Simulation summary

- C15H18O3S2 (Cc, no. 9): r2SCAN+rVV10 me* 17.00 mₑ
- Au3V2Nb (P4/mmm, no. 123): DFT (PBEsol) lowest optical phonon frequency at Γ (imaginary shown as negative) 67.43 1/cm, phonon contribution to the basal-plane electrical resistivity at room temperature 19.11 micro-ohm cm, e-ph resistivity at room temperature (I ∥ c) 36.84 micro-ohm cm, λ 0.678, electron mean free path λ (300 K) 3.916 nm
- HS2IO8 (P2_1/c, no. 14): r2SCAN+rVV10 n-type DOS effective mass 8.4 mₑ, effective density of states in the conduction band at room temperature 6.1e+20 cm^-3, ΔE to next CB 0.00 eV, effective mass (holes) 5.0 mₑ, density of states effective mass of holes 6.4 mₑ, valence band effective density of states Nv at room temperature 4.1e+20 cm^-3
- C13H18N2O (P2_1, no. 4): HSE06 hybrid DFT theoretical bandgap 4.9 eV
- Y5N4 (I4/m): r2SCAN meta-GGA E_form -1.7 eV atom⁻¹
- CuSe6Br2 (P-1, no. 2): r2SCAN+rVV10 convex hull distance ΔE_hull 9 meV per atom, atomisation energy per atom 2.72 eV atom⁻¹, theoretical density 4.98 g/cm3
- Co3Ti2Ge (10-10) (P6_3/mmc, no. 194), 4.2 Å film: HSE06 hybrid DFT (remark: doubtful: it includes the strain energy of another functional's geometry) specific surface energy 2.7 J/m2
- MnTlNaBr4 (P2_1/m, no. 11): r2SCAN+U+rVV10 n-type DOS effective mass 3.1 mₑ, effective density of states in the conduction band at room temperature 1.4e+20 cm^-3, energy of the next same-spin conduction band above the lowest conduction band 0.01 eV, effective mass (holes) 2.4 mₑ, density of states effective mass of holes 3.7 mₑ, valence band effective density of states Nv at room temperature 1.8e+20 cm^-3
- CuPd6Ni (P4/mmm, no. 123): r2SCAN meta-GGA DOS(EF) 1.06 per eV per atom
- tetragonal PbTiO3 (P4mm): HSE06 hybrid DFT theoretical smallest direct gap 3.960 eV
- monoclinic AlNbO4(110) deposited on cubic CsF(110): r2SCAN+rVV10 ideal work of separation (W_sep) 1.19 J/m2, minimum atom–atom distance between film and substrate 1.86 angstrom, interface dipole 3.64 eV
- AgTiF6 (P-1, no. 2), +1% biaxial strain in the (001) plane: r2SCAN meta-GGA lowest optical phonon frequency at Γ (imaginary shown as negative) 88.60 1/cm
- VCo7 (P-6m2): WC (remark: doubtful) electronic density of states near the Fermi level (within about 0.2 eV) 0.980 states/eV per atom, spin polarization near EF -49.86 %, maximum atom-resolved spin moment 1.556 μ_B
- AuAg3Pd2 (Cmmm, no. 65): r2SCAN meta-GGA absorption cross section per particle volume (C_abs/V) for a small sphere immersed in water, 400 to 700 nm 22 μm²/μm³, absorption cross section per particle volume (C_abs/V) for a small sphere immersed in water, 700 to 1350 nm 6.3 μm²/μm³
- L12-ordered Pt3Co, +0.75% uniaxial strain along [110]: PBEsol+DMFT largest persistent d-electron local moment in the paramagnet 1.748 μ_B, largest unscreened (instantaneous) d-shell local moment 1.971 μ_B
- CuLi6B4O10 (P-1, no. 2): r2SCAN meta-GGA 1D u_rms(Li) at 0 K 0.083 angstrom, 1D u_rms(Cu) at 0 K 0.043 angstrom, 1D u_rms(B) at 0 K 0.054 angstrom, 1D u_rms(O) at 0 K 0.060 angstrom
- WAlSi (Fdd2): r2SCAN meta-GGA electric field gradient (EFG) Vzz at tungsten nuclei -16.3 ×10²¹ V/m², asymmetry parameter η of the W EFG tensor 0.15, electric field gradient (EFG) Vzz at aluminum nuclei -2.30 ×10²¹ V/m², asymmetry parameter η of the Al EFG tensor 0.02, Al quadrupolar coupling magnitude 8.14 MHz, position of the highest-frequency peak in the aluminum NQR spectrum 2.44 MHz
- PdLaO2 (P4/mmm, no. 123): r2SCAN meta-GGA magnetization M 0.0 μB per atom
- Ti4ZrN (C2/c, no. 15): r2SCAN meta-GGA ⟨V_Bader⟩(Zr) 24.2 Å^3, ⟨V_Bader⟩(Ti) 15.0 Å^3, ⟨V_Bader⟩(N) 11.6 Å^3
- tetragonal SrHBr(001) deposited on rhombohedral InGaZnO4(11-20): r2SCAN+rVV10 ideal work of separation (W_sep) 0.295 J/m2, minimum atom–atom distance between film and substrate 2.53 angstrom, interface dipole 0.281 eV
- Ba2As2S5 (100) (Pca2_1, no. 29), top layer S (out of AsS), then As (out of AsS), S, S, Ba2S, As2S, S, Ba2S, S, S, AsS, AsS, S, S, Ba2S, S, As2S, Ba2S, S, S, AsS, AsS and S, from the bulk band edges: r2SCAN+rVV10 surface ionisation energy 5.4 eV
- Al3AgY3Si2 (P-62m, no. 189): PET-OMat-S (machine-learned potential) compression modulus 87 GPa
- GaBiSeO6 (P-31c, no. 163): r2SCAN meta-GGA volume per atom 12 Å^3/atom
- melt-quenched amorphous HfO2, point defect Sc_Hf, mean over sites: HSE06 hybrid DFT (remark: this method failed its lab check; a learned potential made the glass) transition level ε(0/-1) measured from the VBM 1.10 eV, transition level ε(0/-1) measured down from the CBM 4.52 eV
- W2CuErO8 (P2/c, no. 13): r2SCAN meta-GGA 2p orbital population per O atom (occupied states) 4.9, band center ε_2p − E_VBM of occupied O states -5.16 eV
- Zr4ZnN3 (P6_3/mmc, no. 194): r2SCAN meta-GGA E_form -1.5 eV atom⁻¹
- LiNb0.25Ta0.75O3 (R3c), random alloy: HSE06 hybrid DFT theoretical bandgap 5.2 eV; vs experiment: undoped LiNb0.25Ta0.75O3 (alloy, R3c): band gap = 4.18 eV (diffuse reflectance)
- BiLa3O7 (Cmcm, no. 63): HSE06 hybrid DFT electron Fermi-surface complexity factor calculated with the HSE06 hybrid functional 0.9, HSE06 electron effective mass along the lightest direction 0.67 mₑ, effective mass m* of electrons along the axis of largest mass from the HSE06 hybrid functional 0.85 mₑ, smallest HSE06-calculated vertical energy difference between the electron band and the next band near the CB edge 1.19 eV, assured electron Fermi-surface complexity factor Nv*K* at the HSE06 level 0.9, assured DOS mass md* for electrons from HSE06 0.74 mₑ
- C18H20CuN4O6 (P-1, no. 2): r2SCAN+rVV10 high-frequency edge of the phonon DOS 3212 1/cm, phonon band centre 1124 1/cm, Debye temperature from the first moment of the phonon density of states 2157 K, largest phonon DOS gap 1264 1/cm, ZPVE 209.1 meV per atom, constant-volume specific heat (Cv, 298 K) 0.998 J/(g K)
- La5Sn2OSe (P4/mmm): r2SCAN+rVV10 B 63.6 GPa
- hexagonal MnAs(10-11) deposited on SiO2(001) [P4_12_12]: r2SCAN+rVV10 minimum atom–atom distance between film and substrate 1.86 angstrom, interface dipole -3.33 eV
- Ag5PtLa6 (100) (Cmmm, no. 65), top layer Ag5PtLa6, then Ag5PtLa6: r2SCAN meta-GGA mean tensile surface stress (τ11 + τ22)/2 0.8 N/m